AuGeAs in C2 by r2SCAN → electronic permittivity 24.5, ionic permittivity 2.54, refractive index 4.95, birefringence 1.872, reflectance below the gap 0.441, electronic polarisability 13.8 Å³ per formula unit
orthorhombic K2AuSb in Cmcm, No. 63 by HSE06 → electronic permittivity 6.71, refractive index 2.59, birefringence 0.670, reflectance below the gap 0.196, electronic polarisability 20.6 Å³ per formula unit
orthorhombic MnFeGaO4 in Imma, No. 74 by r2SCAN+U and HSE06 → electronic permittivity 4.51, ionic permittivity 8.78, refractive index 2.12, birefringence 0.025, reflectance below the gap 0.129, electronic polarisability 9.87 Å³ per formula unit
monoclinic TlUBr4 in C2/c, No. 15 by r2SCAN+U shifted to the HSE06 gap → electronic permittivity 22.1, refractive index at 589 nm 2.11, birefringence at long wavelengths 5.457, birefringence at 589 nm 0.274, onset of direct absorption at 1 per μm 0.21 eV, calculated onset above band gap 0.01 eV
NaNO in P21/c by HSE06 → electronic permittivity 2.45, refractive index 1.57, birefringence 0.164, reflectance below the gap 0.049, electronic polarisability 2.70 Å³ per formula unit
barite-type CaSO4 in Pnma by r2SCAN (remark: has imaginary modes) → electronic permittivity 2.73, refractive index 1.65, birefringence 0.022, reflectance below the gap 0.060, electronic polarisability 6.17 Å³ per formula unit, highest polar longitudinal frequency 1274 cm-1 [lab value: CaSO4 (Cmcm): refractive index 1.57 (anhydrous); CaSO4 (anhydrite, Cmcm): electronic permittivity 2.5 (polycrystal, optical frequencies), size of the birefringence 0.044 (single crystal, average value for the natural mineral)]
orthorhombic Sn2(PO4)Cl in Ama2, No. 40 by r2SCAN → electronic permittivity 4.10, ionic permittivity 19.8, refractive index 2.02, birefringence 0.101, reflectance below the gap 0.115, electronic polarisability 17.3 Å³ per formula unit
GdYO3 in Pnma by HSE06 → electronic permittivity 3.95, refractive index 1.99, birefringence 0.060, reflectance below the gap 0.109, electronic polarisability 8.50 Å³ per formula unit
triclinic LiH2C5O4 in P-1, No. 2 by r2SCAN → electronic permittivity 2.67, ionic permittivity 1.20, refractive index 1.64, birefringence 0.354, reflectance below the gap 0.058, electronic polarisability 10.8 Å³ per formula unit
Ba3Ir2H12 in P-3m1 by r2SCAN → electronic permittivity 3.91, ionic permittivity 9.07, refractive index 1.98, birefringence 0.019, reflectance below the gap 0.108, electronic polarisability 27.1 Å³ per formula unit
rhombohedral CaYAsSe in R3m, No. 160 by HSE06 → electronic permittivity 7.89, refractive index 2.81, birefringence 0.184, reflectance below the gap 0.226, electronic polarisability 16.9 Å³ per formula unit
CsTiCl3 in C2/m by HSE06 → electronic permittivity 3.07, refractive index 1.75, birefringence 0.195, reflectance below the gap 0.075, electronic polarisability 13.6 Å³ per formula unit
orthorhombic BiGa2OF7 in Imm2, No. 44 by r2SCAN → electronic permittivity 2.60, ionic permittivity 5.56, refractive index 1.61, birefringence 0.045, reflectance below the gap 0.055, electronic polarisability 12.9 Å³ per formula unit
monoclinic CuInAl4Se8 in C2, No. 5 by r2SCAN → electronic permittivity 6.19, ionic permittivity 2.73, refractive index 2.49, birefringence 0.023, reflectance below the gap 0.182, electronic polarisability 52.5 Å³ per formula unit
monoclinic BaGa4Se7 in Pc, No. 7 by r2SCAN and r2SCAN+rVV10 → electronic permittivity 6.36, ionic permittivity 6.94, refractive index 2.52, birefringence 0.080, reflectance below the gap 0.187, electronic polarisability 48.1 Å³ per formula unit [lab value: refractive index 2.4531 (at 1970 nm, least principal value, 298 K, prism)]
orthorhombic Ni2O(BO3) in Pnma, No. 62 by HSE06 → electronic permittivity 6.84, refractive index 2.61, birefringence 0.629, reflectance below the gap 0.200, electronic polarisability 10.0 Å³ per formula unit
monoclinic NaEr(SO4)2 in P21/m, No. 11 by r2SCAN → electronic permittivity 2.59, ionic permittivity 4.53, refractive index 1.61, birefringence 0.063, reflectance below the gap 0.055, electronic polarisability 12.4 Å³ per formula unit
BaSrCa2Se4 in P2/m by HSE06 → electronic permittivity 4.87, refractive index 2.21, birefringence 0.009, reflectance below the gap 0.142, electronic polarisability 31.6 Å³ per formula unit
BaSiTeO6 in P312 by r2SCAN → electronic permittivity 3.17, ionic permittivity 6.25, refractive index 1.78, birefringence 0.095, reflectance below the gap 0.079, electronic polarisability 12.6 Å³ per formula unit
BiGeF5 in P1 by HSE06 → electronic permittivity 2.83, refractive index 1.68, birefringence 0.038, reflectance below the gap 0.065, electronic polarisability 10.2 Å³ per formula unit
triclinic Co(CH4N2S)2(SCN)2 in P-1, No. 2 by r2SCAN+rVV10 and HSE06 → electronic permittivity 3.53, ionic permittivity 2.51, refractive index 1.88, birefringence 0.384, reflectance below the gap 0.093, electronic polarisability 29.5 Å³ per formula unit
spinel CoRh2S4 by r2SCAN and HSE06 → electronic permittivity 12.2, ionic permittivity 1.93, refractive index 3.49, birefringence 0.000, reflectance below the gap 0.308, electronic polarisability 22.3 Å³ per formula unit
cubic GeV4S8 by r2SCAN+U and PBEsol+U → electronic permittivity 12.3, ionic permittivity 2.01, refractive index 3.51, birefringence 0.137, reflectance below the gap 0.310, electronic polarisability 45.6 Å³ per formula unit [lab value: electronic permittivity 12.6 (cubic lacunar spinel, single crystal, 100 K, infrared reflectivity)]
rhombohedral AgAu3S2 in R-3m, No. 166 by HSE06 → electronic permittivity 7.13, refractive index 2.67, birefringence 0.308, reflectance below the gap 0.207, electronic polarisability 21.8 Å³ per formula unit